Computed values

DFT (r2SCAN) run on monoclinic Ga2AuCa2 (C2/m) (remark: metallic, and in good metals electrons carry most of the heat) finished: ratio of bulk modulus to shear modulus = 2.29, longitudinal wave velocity = 3.85 km/s, shear sound velocity = 2.02 km/s, mean sound velocity vm = 2.26 km/s, θD = 236 K, minimum phonon thermal conductivity = 0.54 W/m-K
DFT (r2SCAN) run on Pd4AgGa (Cmmm) finished: shear modulus of elasticity = 41.3 GPa, Young's modulus = 114 GPa, Poisson's coefficient ν = 0.38, density = 11.1 g/cm3, incompressibility K = 162 GPa, AU = 2.7
DFT (r2SCAN) run on orthorhombic GaRu2YC (Cmcm) finished: 44 component of the elastic stiffness tensor in Voigt notation = 45.4 GPa, 55 component of the elastic stiffness tensor in Voigt notation = 79.6 GPa, 66 component of the elastic stiffness tensor in Voigt notation = 54.1 GPa
hybrid DFT (HSE06) run on tetragonal strontium magnesium molybdate, Li_Sr finished: charge-state transition level (−1/+1) referenced to the VBM = 1.01 eV, charge-state transition level (−1/+1) under the CBM = 2.53 eV
r2SCAN + SOC run on orthorhombic phosphorus heptabromide (Pnma) finished: valence-band spin splitting = 0.00 meV, coefficient α of the SOC-induced valence-band spin splitting = 0.00 eV Å, spin splitting of the conduction band = 0.00 meV, CB spin-splitting coefficient α = 0.00 eV Å
DFT (LDA) run on BeZnSnPbBi4 (I-4) finished: near-Fermi-level density of states (DOS, window half-width ≈ 0.2 eV) = 0.190 states/eV per atom
r2SCAN+rVV10 run on monoclinic PuCa2SrSe4 (P2/m) finished: free-carrier plasma frequency = 1.54 eV, RMS Fermi velocity = 3.23 ×10⁵ m/s, ρ0λ product = 76.1 ×10⁻¹⁶ Ω m², smallest intraband plasma frequency = 1.40 eV, plasma frequency along the direction where it is highest = 1.61 eV, ρλ product along the best axis = 67.6 ×10⁻¹⁶ Ω m²
r2SCAN+D3(BJ) run on triclinic PN2Cl5 (P1) (remark: doubtful) finished: reciprocal of the direction-averaged inverse hole effective mass = 5.182 m_e
r2SCAN+rVV10 with HSE06 band edges run on cubic KCl(100)/cubic BaZrO3(110), lattice match 2 finished: valence band lineup (film measured from the substrate) = -1.03 eV, conduction band lineup (film measured from the substrate) = 0.886 eV
HSE06, as a correction to r2SCAN+rVV10 run on pyrite-type ruthenium diselenide, (100) slab finished: surface HSE06 ionisation potential (IP) = 5.84 eV, E_vac − EC (HSE06) = 4.61 eV
DFT (r2SCAN) run on amorphous Al56B44 oxynitride with 10% N (remark: a learned potential made the glass) finished: zero-frequency dielectric constant = 6.211
r2SCAN+U run on monoclinic Co4CaO8 (C2/m) finished: 44 component of the elastic stiffness tensor in Voigt notation = 114 GPa, 55 component of the elastic stiffness tensor in Voigt notation = 119 GPa, 66 component of the elastic stiffness tensor in Voigt notation = 101 GPa, 15 component of the elastic stiffness tensor in Voigt notation = 15.9 GPa, 25 component of the elastic stiffness tensor in Voigt notation = 18.8 GPa, 35 component of the elastic stiffness tensor in Voigt notation = -15.7 GPa
DFT (r2SCAN) run on rhombohedral Ba7InB6O18 (R-3) finished: net magnetization = 0.03 μB per atom
DFT (r2SCAN) run on Y8P4TeSe3 (Imm2) finished: longest P–X distance (X = first-shell neighbor) = 2.800 Å
r2SCAN + SOC run on monoclinic SnAg2SrSe2S2 (C2), p-type transport (remark: The undoped crystal's own electrons and holes change the coefficient by 10 μV/K or more up to 10¹⁸ per cm³ at 600 K and up to 10¹⁹ at 900 K, and the second set's often at heavier doping and lower temperature too. Those values hang on the gap, and on giving electrons and holes the same relaxation time. r2SCAN usually makes a gap too narrow. HSE06 gives these bands a gap of 0.83 eV) finished: largest ratio of power factor to scattering time at 300 K = 3.0 ×10¹⁰ W/(m K² s), largest ratio of power factor to scattering time at 600 K = 8.3 ×10¹⁰ W/(m K² s), largest ratio of power factor to scattering time at 900 K = 15 ×10¹⁰ W/(m K² s)
DFT (r2SCAN) run on trigonal Nb4Ti4Sc2NaN11 (P-3m1) finished: decomposition energy (negative if stable) = 33 meV per atom, density of states at the Fermi level = 0.11 per eV per atom
DFT (r2SCAN) run on monoclinic Zn2Cd3PbSe6 (Cm) finished: cell volume per atom = 27.1 A^3/atom
PET-OMat-S (machine-learned potential) run on Sr4SeTe3 (Cmmm) (remark: without LO-TO splitting) finished: ω_max(Γ) = 153 cm⁻¹
DFT (r2SCAN) run on orthorhombic ZnHf4C2 (Cmcm) finished: DOS(EF) = 0.38 per eV per atom
r2SCAN+rVV10 run on C9H12N2O2S (P21) finished: shear modulus of elasticity = 6.8 GPa, Young's modulus = 17.4 GPa, Poisson's coefficient ν = 0.27, density = 1.49 g/cm3, incompressibility K = 12.4 GPa, AU = 1.0
DFT (r2SCAN) run on monoclinic HfCu4O4 (P21/c) finished: net magnetization = 0.00 μB per atom
an estimate of Ce³⁺'s light (PBEsol ΔSCF and a learned potential's force constants, scaled to measurement) run on monoclinic Lu3Ba4NaH6O6 (P21/c), site: Lu1 finished: estimated photon energy of 5d → 4f emission from trivalent cerium = 1.04 eV
DFT (LDA) run on NaInBr4 (I-4) finished: cell volume per atom = 33.2 A^3/atom; vs observed: NaInBr4 (P212121): volume 32.80 Å³/atom (diffraction)
DFT-PBEsol run on cubic In2MoNaF6 (Fm-3m) (remark: doubtful) finished: reciprocal of the direction-averaged inverse hole effective mass = 7.233 m_e
r2SCAN with HSE06 band edges run on orthorhombic GaInBa2O5 (Imma), Si_Ga, in the growth that favours it most finished: formation energy for EF in the middle of the band gap = 0.01 eV
HSE06+BSE run on α-cristobalite germanium dioxide (P41212), +1.6% biaxial strain in the (100) plane finished: ground-state direct-exciton binding energy = 1.034 eV, 589 nm refractive index with excitonic contributions included = 1.733; vs observed: unstrained GeO2 (amorphous): refractive index 1.608 (at 589 nm, 293 K)
DFT (r2SCAN) run on monoclinic Zn6Au3Ir (P21/m) finished: DOS(EF) = 0.25 per eV per atom
LDA+SOC run on tetragonal In6Pd (P4/mmm) finished: near-Fermi-level density of states (DOS, window half-width ≈ 0.2 eV) = 0.466 states/eV per atom
r2SCAN+rVV10 run on triclinic AmH6S4O16 (P-1) finished: americium site moment = 6.32 μB
RPBE run on monoclinic CuF2 (P21/c) (remark: in its own antiferromagnetic order) finished: net magnetization = 0.00 μB per atom
DFT (r2SCAN) run on ZrO2 (Pca21), +1% biaxial strain in the (010) plane finished: lowest optical phonon frequency at Γ (imaginary shown as negative) = 119.3 cm⁻¹, one-third of the trace of the high-frequency dielectric tensor = 5.026, long-wavelength index of refraction (isotropic average) = 2.242; vs observed: unstrained ZrO2 (phase not stated): electronic permittivity 4.8 (from refractive index squared), refractive index 2.13
DFT (r2SCAN) run on orthorhombic Y3NS3 (Pnma) finished: first moment of the normalized yttrium partial phonon density of states = 157 cm⁻¹, first moment of the normalized nitrogen partial phonon density of states = 473 cm⁻¹, first moment of the normalized sulfur partial phonon density of states = 227 cm⁻¹